First-principles data

Calculations on Tl3Bi2InTe6 (space group C2/m, No. 12) with r2SCAN+rVV10 yield a main component V_zz of the EFG tensor at In of 1.04 ×10²¹ V/m² and an In-site field-gradient asymmetry parameter of 0.39. Calculations on CoAuSe2 (space group P6_3/mmc, No. 194) with r²SCAN yield an interband threshold energy E_ib of 1.00 eV, a solar absorptivity of the opaque material of 58 %, a daylight transmittance of a 10 nm film of 29 %, a hyperbolic bandwidth of 0.00 eV and an interband ε_2 averaged over 800–2500 nm of 3.2. With r2SCAN + spin-orbit coupling, we obtain for n-type carriers in CaZn(SO4)2 (space group C2/m, No. 12) a Seebeck coefficient at 300 K and a carrier concentration of 1e+18 cm⁻³ of -416 uV/K, a Seebeck coefficient at 300 K and a carrier concentration of 1e+19 cm⁻³ of -225 uV/K and a Seebeck coefficient at 300 K and a carrier concentration of 1e+20 cm⁻³ of -75 uV/K. Calculations on Fr2TlSbI6 (space group Fm-3m) with r2SCAN shifted to the HSE06 gap + spin-orbit coupling yield a refractive index n (λ → ∞) of 2.87, an ion-clamped dielectric constant of 8.24, a 589 nm refractive index of 3.00, a direct-transition absorption onset at α = 1 × 10⁴ cm⁻¹ of 0.55 eV, a calculated absorption onset relative to the band gap of 0.21 eV and a direct-transition absorption onset at α = 10 × 10⁴ cm⁻¹ of 1.55 eV. With HSE06, we obtain for a Br-for-S substitution (Br_S) in AgBiP2S6 (space group P-1, No. 2) (Wyckoff site 2i, x = 0.18, y = 0.82, z = 0.08) a (1-/1+) thermodynamic transition level above the valence band edge of 1.58 eV and a (1-/1+) thermodynamic transition level below the conduction band edge of 0.34 eV. Calculations on Pd7Ni3 (space group C2/m, No. 12) with r²SCAN yield a maximum atom-resolved spin moment of 1.013 Bohr magnetons. Calculations on Ga4SnS7 (space group Pc) with optB86b-vdW yield a cell volume per atom of 23 Å3/atom. Experiment gives it a volume of 22.91 Å³/atom (293 K, diffraction). With r²SCAN, we obtain for Mn2Rh3Pt4 (space group C2/m, No. 12) a D(E_F) with spin-orbit interaction of 0.97 per eV per atom and a cohesive energy per atom with spin-orbit coupling (SOC) of 5.10 eV per atom. Calculations on SrGeO3 (space group P212121) with r²SCAN yield an elastic stiffness C44 of 24.1 GPa, an elastic stiffness C55 of 31.7 GPa and an elastic stiffness C66 of 44.1 GPa. With HSE06 + spin-orbit coupling, we obtain for n-type carriers in Ca3AlAs3 (space group Pnma, No. 62) a Seebeck coefficient at 300 K and a carrier concentration of 1e+18 cm⁻³ of -410 uV/K, a Seebeck coefficient at 300 K and a carrier concentration of 1e+19 cm⁻³ of -218 uV/K and a Seebeck coefficient at 300 K and a carrier concentration of 1e+20 cm⁻³ of -71 uV/K. Calculations on Ba2YUS6 (space group P2_1/c, No. 14) with r2SCAN+rVV10 yield a main component V_zz of the EFG tensor at Ba of -4.31 ×10²¹ V/m², a Ba-site field-gradient asymmetry parameter of 0.34, a Ba NQCC (absolute value) of 24.6 MHz, a highest nuclear quadrupole resonance frequency of barium of 12.5 MHz, a main component V_zz of the EFG tensor at Y of 0.97 ×10²¹ V/m² and an Y-site field-gradient asymmetry parameter of 0.57. Calculations on La12SnSi6 (space group Im-3) with r²SCAN yield an absorption cross section per particle volume (C_abs/V) for a small sphere immersed in water, 400 to 700 nm of 18 μm²/μm³ and an absorption cross section per particle volume (C_abs/V) for a small sphere immersed in water, 700 to 1350 nm of 4.6 μm²/μm³.